First-principles data

DFT-LDA run on α′-Ag3In (space group Pm-3m), [110]–[001] shear strain: +1.8% finished: density of states within about 0.2 eV of the Fermi level = 0.308 states/eV per atom, mean Fermi velocity = 11.90 10⁵ m/s, energy relative to the unstrained cell = 0.093 meV/atom, shear stress = 0.388 GPa
optB86b-vdW run on LiOH·H2O (space group C2/m) finished: volume = 8 Å³ per atom; vs experiment: volume 7.59 Å³/atom (diffraction)